Compound; Space group; Case; Functional; Remark; Result; lab value
B1 RbF; -; -; DFT (PBE); -; "Poisson's ratio (Hill average) 0.274; longitudinal speed of sound in a polycrystal 3.393 km/s; transverse speed of sound in a polycrystal 1.894 km/s; elastic Debye temperature 218.7 K"; Poisson's ratio 0.303 (rock salt, single crystal, 300 K, Hill average from single-crystal constants, ultrasonic pulse), longitudinal speed of sound 3.42 km/s (rock salt, polycrystal), transverse speed of sound 1.82 km/s (rock salt, polycrystal), Debye temperature 212 K (NaCl structure, 298 K, from elastic constants)
Na2S2O8; P-1; -; hybrid DFT (HSE06); -; calculated least direct gap 6.35 eV; -
InP; -; -; DFT (PBEsol); -; volume 25 Å³ per atom; volume 25.41 Å³/atom (diffraction)
NaLi2GaF6; R3; -; DFT (r2SCAN); -; energy of formation -3.0 eV per atom; -
Ba2VWO6; P4/mmm; -; r2SCAN+U; -; "largest atomic moment 1.48 μB; magnetisation 0.00 T; lead of parallel spins over the best other order -121 meV per magnetic atom"; -
Li3Cu3O4; Cmmm; -; DFT (r2SCAN); -; "density 4.76 g/cm³; energy above competing phases 85 meV/atom; cohesive energy 4.02 eV/atom"; -
Gd2Ir6C; Fm-3m; -; DFT (r2SCAN); -; "density 17.75 g/cm³; energy above competing phases 104 meV/atom; cohesive energy 6.94 eV/atom; states at Fermi level 0.39 per eV per atom"; -
RuPtAgAl; F-43m; -; rVV10; -; volume 16 Å³ per atom; -
YPtBi; F-43m; -; PET-OMAD-S (machine-learned potential); -; volume 24 Å³ per atom; -
Ga2ScN3; I-4m2; -; PET-OMAD-S (machine-learned potential); -; volume 12 Å³ per atom; -
Na3Pb2Cl7; C2/m; -; hybrid DFT (HSE06); -; calculated least direct gap 5.10 eV; -
Bi2Ti4O11; C2/c; -; DFT (r2SCAN); -; energy of formation -2.8 eV per atom; -
Li2TiGeO5; P1; -; DFT (r2SCAN); -; calculated band gap 3.5 eV; -
HfPtSe4; C2/m; two-dimensional crystal, 1 monolayer; PET-MAD-S 1.6+D3(BJ) (machine-learned potential); -; cleavage energy 0.4 J/m²; -
BaMgF4; Cmc21; -; PBE0; -; "calculated least direct gap 9.99 eV; density 4.45 g/cm³; energy above competing phases 2 meV/atom"; optical gap 9.5 eV (absorption onset from transmission and excitation spectra), density 4.5 g/cm³
LuMn4Si2H2; P42/mnm; -; DFT (r2SCAN); -; "density 7.18 g/cm³; energy above competing phases 110 meV/atom; cohesive energy 3.84 eV/atom; states at Fermi level 0.58 per eV per atom"; -
In2AlAs3; I-4m2; (100) surface, 4.2 Å film; HSE06@PBE; -; calculated smallest direct gap 2.231 eV; -
NaNSiO; R3m; -; WC; -; energy of formation -0.5 eV per atom; -
VFe2Ru; P4mm; -; DFT (r2SCAN); -; "density 8.66 g/cm³; energy above competing phases 8 meV/atom; cohesive energy 5.24 eV/atom; states at Fermi level 0.38 per eV per atom"; -
HfVO4; Imma; -; DFT (r2SCAN); -; "density 6.80 g/cm³; energy above competing phases 113 meV/atom; cohesive energy 6.83 eV/atom"; -
LuSF; P4/nmm; -; DFT (r2SCAN); -; calculated band gap 1.8 eV; -
GaSb; P4/nmm; with the lattice vectors of AlSb; rev-vdW-DF2; doubtful; "density of states within about 0.2 eV of the Fermi level 0.465 states/eV per atom; mean Fermi velocity 8.439 10⁵ m/s"; -
BNO4; I-4; -; HSE06@PBE; -; calculated band gap 9.2 eV; -
Sr2BeO3; Cmce; -; DFT (r2SCAN); -; net moment 0.0 μB per atom; -